Calculated properties

calcium oxide
functional: WC
cell volume per atom: 13.6 Å^3/atom
observed: volume = 13.91 Å³/atom (diffraction)

niobium
functional: PBE
lattice parameter a: 3.308 Å
observed: a = 3.303 Å (bcc, 293 K)

GaNi2Hf [Fm-3m]
functional: PBEsol
cell volume per atom: 13.5 Å^3/atom
observed: volume = 13.81 Å³/atom (diffraction)

TiLaGe [P4/nmm]
functional: r2SCAN
D_calc: 6.02 g/cm³
density of states at the Fermi level: 0.84 per eV per atom

Al3N2P [P3m1]
functional: PBEsol
room-temperature resistivity: 42.6 uOhm cm

CsCl-type RuSc
functional: PET-MAD-S 1.6 (machine-learned potential)
remark: without LO-TO splitting
highest phonon wavenumber at q = 0 (without LO–TO splitting): 207 1/cm

post-perovskite RhCaO3
functional: r2SCAN
calculated Eg: 0.00 eV

WS2, doped with 10^20.7 cm⁻³ Nb, grown at 1100 °C with anion share 0.6
functional: VASP (PBEsol)
log₁₀(p/cm⁻³): 20.70
acceptor depth: 0.110 eV
log₁₀ solid solubility (cm⁻³): 20.82
chemical potential excess over saturation: -0.0946 eV

M-niobium pentoxide
functional: r²SCAN+rVV10
D_calc: 4.47 g/cm³
energy above the convex hull of competing phases: 38 meV atom⁻¹
cohesive energy per atom: 6.86 eV/atom
observed: density = 4.4 g/cm³ (M, X-ray density); Nb2O5 (phase not stated): cohesive energy = 6.85 eV per atom (atomization enthalpy at 298 K, from measured heats, thermochemical cycle)

Ag2NiF6 [I-4]
functional: r²SCAN+U
calculated minimum vertical gap between the valence and conduction bands: 0.08 eV

LaHI2 [P63/mmc]
functional: r²SCAN+D4
remark: without LO-TO splitting
highest phonon wavenumber at q = 0 (without LO–TO splitting): 858 1/cm

PtNiSi [P-62m]
functional: r2SCAN
net magnetization: 0.00 μB per atom

ZrKS2 [R-3m]
functional: r²SCAN+rVV10
cell volume per atom: 22.2 Å^3/atom

Cs3K2NaSb2 [P3m1]
functional: PBE
enthalpy of formation: -0.39 eV/atom

SnIn4 [R-3m]
functional: r2SCAN
enthalpy of formation: 0.02 eV/atom

MoMn4SiC [Cmc21]
functional: PBE
enthalpy of formation: -0.21 eV/atom